First-principles data

Crystal & Space group & System & experiment & Functional & Mean atomic volume [A^3/atom] \\
\hline
BaV2O6 & Fd-3m, cubic & - & - & DFT (r2SCAN) & 12.9 \\
ordered CdTe0.5Se0.5 & P-4m2, tetragonal & - & - & DFT (PBEsol) & 31.1 \\
ScNiAs & R3m, rhombohedral & spin polarization neglected & - & DFT (r2SCAN) & 15.9 \\
GaAlP2 & P3m1 & - & - & RPBE & 21.6 \\
SrBeSiO4 & P63, hexagonal & - & - & DFT (r2SCAN) & 12.0 \\
Li6Pt7Al16 & Fm-3m, cubic & - & - & DFT (PBEsol) & 15.5 \\
In3Ga2P2As3 & R3m, rhombohedral & (0001) plane strained biaxially by -0.5% & - & WC & 25.3 \\
SrPb(BO3)2 & R-3, rhombohedral & - & - & r2SCAN+rVV10 & 12.5 \\
PtKrF6 & P-1, triclinic & - & - & DFT (r2SCAN) & 18.4 \\
BN & P-6m2, hexagonal & - & BN (F-43m): volume 5.91 Å³/atom (diffraction) & r2SCAN+rVV10 & 8.7 \\
PbZn(BO3)Br & P3 & - & - & DFT (r2SCAN) & 19.7 \\
ordered W0.5Mo0.5O2 & P-1, triclinic & - & - & DFT (r2SCAN) & 11.1 \\